The element thorium (Th) has an ionization energy of 6.31 eV.

What is the ionization energy of holmium (Ho)? It is 6.02 eV.

Oxygen (O) has an ionization energy of 13.62 eV.

The ionization energy of neon (Ne) is 21.56 eV.

The ionization energy of lead (Pb) is 7.42 eV.

The measured ionization energy of copper (Cu) is 7.73 eV.